{"compound": "elemental silicon-I", "method": "optPBE-vdW", "volume [Å³/atom]": 20.6, "experiment": "volume 20.02 Å³/atom (diffraction)"}
{"compound": "C₁₄H₈S₆", "space_group": "P2₁/c, No. 14", "system": "under 2 GPa pressure", "method": "rVV10", "volume [Å³/atom]": 11.6, "experiment": "C14H8S6 (P21/c) at ambient pressure: volume 13.42 Å³/atom (298 K, diffraction)"}